DFT results

Within r2SCAN+rVV10, CrMoSe4 (No. 187) is found to have a magnetic moment of 0.00 μB per atom.
Within r2SCAN, a self-localized electron in BaHfF6 (No. 67) is found to have a polaron stabilization energy of 1.53 eV, a level depth from the CBM (E_CBM − E) of 3.22 eV, an energy cost of the lattice distortion of 1.69 eV and a hopping barrier of 0.46 eV.
Within r2SCAN+rVV10, a film of tetragonal InGaSb2(100) [zincblende (110)] on chalcopyrite copper aluminum ditelluride (001) is found to have a minimum distance across the interface d_min of 2.50 angstrom and an interfacial dipole of -0.882 eV.
Within r2SCAN, a random alloy of CdSiAs1.5P0.5 (I-42d) is found to have an E_mix of 3.9 meV per atom, a symmetric Margules parameter W of 0.042 eV per shared site, a mass density of 4.80 g/cc and a relative volume deviation from Vegard's law of -0.1 %.
Within r2SCAN, Cu2ZrSe2S (No. 12) is found to have a lattice contribution to the thermal conductivity at 300 K, maximized over direction (Boltzmann equation, r2SCAN functional) of 2.07 W m⁻¹ K⁻¹.
The (100) surface of BiSb3S6 (P21/m) (ending in Sb over 2 S, Sb and S, from the bulk band edges) was studied in HSE06, where its surface electron affinity χ equals 3.99 eV.
Within r2SCAN, Y3PdCu3 (No. 44) is found to have a bare plasma frequency ω_pl of 3.80 eV, an rms Fermi velocity ⟨v_F²⟩^(1/2) of 4.05 ×10⁵ m/s, a ρ·λ of 15.2 ×10⁻¹⁶ Ω m², a lowest plasma frequency ω_p of 3.53 eV, a plasma frequency along the direction where it is highest of 4.23 eV and a ρλ along the most favorable axis of 11.9 ×10⁻¹⁶ Ω m².
NaCa2HgF8 (No. 47) was studied in r2SCAN shifted to the HSE06 gap, where its theoretical E_onset − E_g equals 0.05 eV, its direct optical absorption onset E_onset at 10 μm⁻¹ equals 1.73 eV and its photovoltaic efficiency limit of a 0.5 μm film from direct optical transitions equals 26.9 %.
ZrGeO4 (Pmn21) was studied in r2SCAN (remark: without LO-TO splitting), where its highest phonon wavenumber at q = 0 (without LO–TO splitting) equals 811 1/cm. Experimentally, ZrGeO4 (I41/a) has a highest zone-centre phonon of 802 cm⁻¹ (powder, Raman spectroscopy).
Within HSE06, AgAl(SeO4)2 (No. 147) is found to have a theoretical lowest direct bandgap of 4.56 eV, a theoretical band-gap energy (incl. SOC) of 4.40 eV and a theoretical smallest same-k valence-to-conduction gap with SOC of 4.40 eV.
Within r2SCAN, ordered In1.5Ga0.5O3 (No. 36) is found to have an energy offset between the first and second valence bands of 0.18 eV.
Y2Ni4InGa3 (P-4m2) was studied in r2SCAN, where its mass density equals 7.30 g/cc.
Within r2SCAN+U, MgCoFe4O8 (No. 160) is found to have a conduction-band density-of-states effective mass of 2.8 m_e, a CB effective density of states at 300 K of 1.2e+20 cm^-3, an E(next same-spin CB) − E(lowest CB) of 0.00 eV, an energy offset to the CBM of the other spin channel of 0.43 eV, a m_h of 2.0 m_e and a m*_DOS,h of 3.0 m_e.
K2ZnP4O12 (No. 9) was studied in r2SCAN (remark: signs depend on the cell's orientation), where its EO coefficient r31 equals -0.21 pm/V, its EO coefficient r62 equals 0.17 pm/V, its EO coefficient r11 equals 0.17 pm/V and its EO coefficient r23 equals 0.15 pm/V.
Within r2SCAN+rVV10, Sr3Cu2O4I2 (No. 139) is found to have an E_hull of 1 meV per atom, a cohesive energy per atom of 4.58 eV/atom, a mass density of 5.57 g/cc and an energy of formation including the spin-orbit interaction of -1.994 eV/atom.
Within r2SCAN, Y2PdCu3Al4 (No. 115) is found to have an occupation n_4d per Y atom of 2.1, a band center ε_4d − E_F of occupied Y states of -2.13 eV, an occupation n_4d per Pd atom of 9.3, a band center ε_4d − E_F of occupied Pd states of -3.74 eV, an occupation n_3d per Cu atom of 9.7 and a band center ε_3d − E_F of occupied Cu states of -3.55 eV.
N-type carriers in Ga8BiAs7 (No. 216) was studied in r2SCAN+SOC (remark: The undoped crystal's own electrons and holes change the coefficient by 10 μV/K or more up to 10¹⁸ per cm³ at 300 K, up to 10¹⁸ at 600 K and up to 10¹⁹ at 900 K, and the second set's often at heavier doping and lower temperature too. Those values hang on the gap, and on giving electrons and holes the same relaxation time. r2SCAN can close a real gap), where its thermoelectric power at 900 K and a carrier density of 1e+18 cm⁻³ equals -69 uV/K and its thermoelectric power at 900 K and a carrier density of 1e+19 cm⁻³ equals -114 uV/K.
Within r2SCAN, Ni2Al2Si (No. 164) is found to have a Ni 3d contribution to N(E_F) in states per eV per Ni atom of 0.26, an Al 3p contribution to N(E_F) in states per eV per Al atom of 0.14 and a Si 3p contribution to N(E_F) in states per eV per Si atom of 0.25.
Within r2SCAN, MgRh6Si4 (No. 187) is found to have an unscreened free-carrier plasma energy ħω_p of 3.49 eV, a lowest unscreened intraband plasma energy over electric-field directions of 3.33 eV, a lowest plasmon frequency of 19.08 eV, a solar absorptivity of the opaque material of 48 %, a daylight transmittance of a 10 nm film of 26 % and a width of the hyperbolic region of 0.00 eV.
Within r2SCAN, Zr2Al3C4 (No. 194) is found to have a wavelength at the reflectance minimum of 420 nm and a R_min at the reflectivity dip of 24 %.
Cs2AlAsS (No. 55) was studied in HSE06+D3, where its magnetic moment equals 0.00 μB per atom.
Within r2SCAN, VRh2Al3 (No. 123) is found to have an absorptive part of the interband relative permittivity at 3 eV of 14 and an absorptive part of the interband relative permittivity at 5 eV of 6.2.
Within r2SCAN+D3(BJ), a sheet of InSiTe3 (C2/m) (1 layer) is found to have a cleavage energy E_cl of 0.27 J/m2.
Ca5PdAu2 (No. 55) was studied in r2SCAN, where its ⟨V_Bader⟩(Ca) equals 16.2 Å3, its ⟨V_Bader⟩(Pd) equals 47.1 Å3 and its ⟨V_Bader⟩(Au) equals 46.6 Å3.